First-principles data

Mn<sub>4</sub>Al (#11) by r2SCAN → computed band gap 0.0 eV
BaPd2Pb2 (P4/nmm) by PBEsol → computed band gap 0.0 eV
K<sub>2</sub>CuRhCl<sub>6</sub> (#128) by DD-r²SCANH with spin-orbit coupling → computed band gap 1.7 eV
VReCl<sub>6</sub> (#162) by HSE06 → computed band gap 1.3 eV
ordered Na<sub>0.25</sub>Li<sub>0.75</sub>F (#221) by mBJ → computed band gap 11.4 eV
Lu<sub>2</sub>AgBiTe<sub>2</sub> (#164) by HSE06 → computed band gap 0.4 eV
zinc-blende CdTe (F-43m), at 1 GPa by PBE → computed band gap 0.7 eV; vs experimental value: CdTe (zincblende, F-43m) at ambient pressure: band gap 1.56 eV (300 K)
Ca<sub>3</sub>N<sub>2</sub> (#164) by HSE06 → computed band gap 2.9 eV; vs experimental value: Ca3N2 (α, anti-bixbyite, Ia-3): band gap 1.55 eV
HInO<sub>2</sub> (#31) by GW (G0W0@PBE) → computed band gap 3.6 eV; vs experimental value: optical gap 3.7 eV (at an unstated temperature, by diffuse reflectance, on a powder)
PbBi<sub>2</sub>Ta<sub>2</sub>O<sub>9</sub> (#42) by HSE06 → computed band gap 3.8 eV
inverse perovskite LiBaF<sub>3</sub>, +3% strain applied along the [001] axis by HSE06@PBE → computed band gap 8.7 eV; vs experimental value: unstrained LiBaF3 (Pm-3m): band gap 9.8 eV
zinc-blende ZnS, ε<sub>biax</sub> = -1.5% in the (001) plane by HSE06 → computed band gap 3.5 eV; vs experimental value: unstrained ZnS (cubic, F-43m): band gap 3.8 eV (single crystal)
dolomite-type MgB<sub>2</sub>SnO<sub>6</sub> by PBEsol → computed band gap 3.8 eV
ThClF<sub>3</sub> (#63) by HSE06 → computed band gap 6.5 eV
Te15Br2Cl2 (P1) by HSE06 → computed band gap 0.9 eV
SnSi3 (P-4m2) by SCAN → computed band gap 0.4 eV